DFT results

crystal & symmetry & case & functional & remark & result & measured \\
\hline
amorphous Si68Ca32 oxynitride with 54% N & - & - & r2SCAN+rVV10 & a learned potential made the glass & density 2.90 g/cm^3 & - \\
Fd-3m La$_{2}$Zr$_{2}$O$_{7}$(110) on Pm-3m BaZrO$_{3}$(110) & - & - & r2SCAN+rVV10 & - & interface separation energy 1.26 J/m2; minimum distance across the interface d$_{min}$ 2.04 Å; interface dipole -0.47 eV & - \\
zinc-blende ZnSe & - & Ta-on-Zn substitution (Ta$_{\mathrm{Zn}}$) & DFT-HSE06 & further charges may be stable & ZPL position for electron capture by a center of charge +2 1.53 eV; Franck–Condon relaxation energy on electron trapping by the +2 charge state 0.28 eV; average phonon energy ⟨ħω⟩ for electron trapping at a defect of charge +2 24 meV; lower bound to the Huang-Rhys S factor for electron capture at a centre in charge state +2 11.5; classical electron capture barrier ΔE$_{b}$ (initial charge +2) 1.39 eV; luminescence band maximum for radiative capture of an electron by the defect with charge +2 1.25 eV & - \\
chalcopyrite silver gallium ditelluride & - & - & QSGW with the vertex & - & bandgap E$_{g}$ (QSGW + vertex) 1.50 eV; lowest direct QP bandgap (QSGW incl. vertex correction) 1.50 eV & band gap = 1.32 eV (chalcopyrite, 300 K), band gap = 1.32 eV \\
Gd2MgRhO6 & P21/c & - & DFT-r2SCAN & - & V/N 11.6 A^3/atom & - \\
CdZn$_{2}$HgSeTe$_{3}$ & Cm & +2% equibiaxial strain in (001), other strain components zero & DFT-r2SCAN & - & lowest zone-center optical phonon frequency (negative if imaginary) 23.31 cm-1 & - \\
Zr$_{5}$Ru$_{6}$Sb & Immm & 99Ru nuclear gamma resonance (NGR) spectrum & DFT-r2SCAN & - & mean IS (vs. metallic Ru) -0.26 mm/s & - \\
AuInTe$_{2}$ & Pccm & 2D sheet, 4 monolayers & TASK & - & conduction band minimum below the vacuum level 4.04 eV & - \\
In$_{3}$AsP$_{2}$(141) & Imm2 & - & DFT-r2SCAN & - & surface energy 0.80 J/m2 & - \\
CaGe$_{4}$O$_{9}$ & C2 & 600 K & DFT-r2SCAN & - & κ-weighted median phonon group velocity for transport along the least conductive direction 2.5 km s⁻¹; τ$_{median}$ of heat carriers along the axis of smallest κ 4.1 ps & - \\
Si$_{3}$GeSn$_{2}$ & I-4m2 & +3% equibiaxial strain in (001), other strain components zero & DFT-HSE06 & - & theoretical bandgap 0.54 eV & - \\
MgScAgNi & F-43m & - & SOGGA & - & theoretical bandgap 0.00 eV & - \\